monoclinic Ba₂NdBiO₆ (C2/m), n-type conduction by HSE06 → maximum power factor divided by relaxation time at 300 K with a Seebeck coefficient magnitude of at least 100 μV/K 3.1 ×10¹⁰ W/(m K² s), maximum power factor divided by relaxation time at 600 K with a Seebeck coefficient magnitude of at least 100 μV/K 20 ×10¹⁰ W/(m K² s)
tetragonal ZrTi₂InC (P4/mmm) by r2SCAN → reflectivity for light of wavelength 450 nm 56 %, reflectivity for light of wavelength 550 nm 53 %, reflectivity for light of wavelength 633 nm 48 %, reflectivity for light of wavelength 650 nm 46 %
tetragonal Cs₂RbIrO₄ (I-4m2) by HSE06 → computed smallest valence-to-conduction band separation at the same k-point 1.79 eV
monoclinic Tb₂CuB₈O₁₆ (P2₁/c) by r2SCAN+U → average QTAIM atomic volume of Tb 13.5 Å3, average QTAIM atomic volume of Cu 9.2 Å3, average QTAIM atomic volume of B 1.4 Å3, average QTAIM atomic volume of O 13.6 Å3
tetragonal La₁₂ZnSn₃ (P4/mmm) by r2SCAN → net spin moment 0.1 μB per atom
orthorhombic La₂CePt₃Sn₃ (Amm2) by r2SCAN → La 5d partial density of states at the Fermi level per eV per La atom 0.31, La 4f partial density of states at the Fermi level per eV per La atom 0.032, Ce 5d partial density of states at the Fermi level per eV per Ce atom 0.31, Ce 4f partial density of states at the Fermi level per eV per Ce atom 0.20, Pt 5d partial density of states at the Fermi level per eV per Pt atom 0.11, Sn 5s partial density of states at the Fermi level per eV per Sn atom 0.032
tetragonal TaIr (I4₁/amd), Nb_Ta center, 1-in-18 replacement by PBEsol → density of states within about 0.4 eV of the Fermi energy 0.604 states/eV per atom
WSSe (P6₃/mmc), chemically disordered alloy by r2SCAN+rVV10 → average tungsten–sulfur nearest-neighbour (NN) separation 2.41 Å, average tungsten–selenium nearest-neighbour (NN) separation 2.53 Å
Po2Se (P63mc) by r2SCAN+rVV10 → density of states effective mass for electrons 0.30 m_0, conduction band effective density of states Nc at 300 K 4.1e+18 cm⁻³, energy of the next conduction band above the lowest one 0.46 eV, effective mass of holes 0.30 m_0, m*_DOS,h 1.4 m_0, 300 K effective density of valence-band states NV 4.1e+19 cm⁻³
orthorhombic RbCo₂Se₃ (Cmcm) by r2SCAN → Se a-axis RMS displacement at 298 K 0.151 Å, √⟨u_b²⟩ of Se at 298 K 0.178 Å, √⟨u_c²⟩ of Se at 298 K 0.129 Å
rhombohedral CaMnIn₄O₈ (R3m) by HSE06 → largest absolute integrated magnetization in any Mn atomic sphere 4.24 μB
monoclinic Tl₂Hg₃S₄ (C2/c) by r2SCAN → enthalpy of formation -0.3 eV atom⁻¹
orthorhombic Rh₆Zn₅In (Immm) by r2SCAN → average QTAIM atomic volume of Rh 16.5 Å3, average QTAIM atomic volume of Zn 10.7 Å3, average QTAIM atomic volume of In 13.5 Å3
La4Ni3PtO10 (P-1), -2% biaxial strain in the (001) plane by HSE06 → net spin moment 0.2 μB per atom
PbSnO3 (R-3c) by QSGW → computed band gap 3.8 eV [lab value: PbSnO3 (Fd-3m): band gap 2.8 eV (powder, UV-vis diffuse reflectance)]
cinnabar (HgS) (P3221), -1.5% biaxial strain in the (11-20) plane by LDA → strain energy 3.099 meV per atom, mean in-plane stress σ∥ (positive = tensile) -1.571 GPa
tetragonal Ba₂YO₃F (P4/nmm), n-type conduction by HSE06 + spin-orbit coupling → S at carrier concentration 1e+18 cm⁻³ and T = 900 K -593 uV/K, S at carrier concentration 1e+19 cm⁻³ and T = 900 K -395 uV/K, S at carrier concentration 1e+20 cm⁻³ and T = 900 K -202 uV/K, S at carrier concentration 1e+21 cm⁻³ and T = 900 K -61 uV/K
monoclinic Mn₅VO₁₂ (C2/m) by r2SCAN+U+rVV10 → stiffness coefficient c11 372 GPa, stiffness coefficient c12 69.3 GPa, stiffness coefficient c13 19.9 GPa, stiffness coefficient c22 372 GPa, stiffness coefficient c23 20.5 GPa, stiffness coefficient c33 47.1 GPa
tetragonal Mg₂PtSi₂ (P4/mbm) by r2SCAN → EFG asymmetry (Mg) 0.98, magnitude of CQ(Mg) 3.14 MHz, frequency of the uppermost Mg NQR line 0.834 MHz, EFG asymmetry (Si) 1
2H-tantalum diselenide by r2SCAN+rVV10 → me* (∥ ab) 1.4 m_0, me* along c 10 m_0
amorphous Sb29Ge14Te57 by r2SCAN with HSE06's shift (remark: a learned potential made the glass; this method failed a lab check: Tauc gap, between like materials) → computed Tauc bandgap Eg 0.694 eV
(101)-oriented tetragonal NdAg₂Ge₂ surface (I4/mmm), top layer Nd, then Ag by r2SCAN → workfunction 2.4 eV
kesterite Ag2ZnGeS4 (I-4), holes by HSE06 + spin-orbit coupling → S at carrier concentration 1e+18 cm⁻³ and T = 900 K 778 uV/K, S at carrier concentration 1e+19 cm⁻³ and T = 900 K 579 uV/K, S at carrier concentration 1e+20 cm⁻³ and T = 900 K 382 uV/K, S at carrier concentration 1e+21 cm⁻³ and T = 900 K 193 uV/K
orthorhombic La₂Co₂In (Immm) by r2SCAN → worst-axis ρ0λ 24.9 ×10⁻¹⁶ Ω m²
trigonal BiCo₂O₆ (P-31m) by r2SCAN+U → net spin moment 0.1 μB per atom
tetragonal CaFeO₂ (P-42₁m), neutral V_O center, O-rich by r2SCAN+U → change in total magnetic moment 0.0 μB
rhombohedral K₃PbPu₃Se₈ (R-3m) by r2SCAN+rVV10 → plasma frequency ωp 0.34 eV, rms Fermi velocity ⟨v_F²⟩^(1/2) 0.44 ×10⁵ m/s, ρλ 241 ×10⁻¹⁶ Ω m², minimum plasma energy ħω_p 0.03 eV, Drude plasma energy (maximum over directions) 0.41 eV, product of bulk resistivity and mean free path (ρ0λ) along the optimal axis 162 ×10⁻¹⁶ Ω m²
tetragonal Mg₂Pt (I4/mcm) by PBEsol + spin-orbit coupling → a-axis resistivity at 300 K 8.3 micro-ohm cm, electrical resistivity along the c axis at 300 K 13 micro-ohm cm
tetragonal Ti₂NbGa₄ (I4/mmm) by r2SCAN → principal component of the electric field gradient at the titanium site -3.98 ×10²¹ V/m², EFG asymmetry (Ti) 0.00, magnitude of CQ(Ti) 23.8 MHz, frequency of the uppermost Ti NQR line 5.10 MHz, principal component of the electric field gradient at the niobium site 7.97 ×10²¹ V/m², EFG asymmetry (Nb) 0.00
tetragonal BaSrCa₂Rh (P4/mmm) by r2SCAN → magnitude of CQ(Sr) 6.34 MHz, frequency of the uppermost Sr NQR line 1.06 MHz, principal component of the electric field gradient at the calcium site -3.96 ×10²¹ V/m², EFG asymmetry (Ca) 0.07, magnitude of CQ(Ca) 3.91 MHz, frequency of the uppermost Ca NQR line 0.837 MHz
tetragonal YCoAl₅ (P4/mmm), using the ScCoAl₅ cell parameters by PBEsol → density of states within about 0.2 eV of the Fermi energy 0.264 states/eV per atom
tetragonal NiPtCu (P4/nmm) by r2SCAN + spin-orbit coupling → orbital contribution to the Ni magnetic moment with spins oriented along the c axis 0.041 μB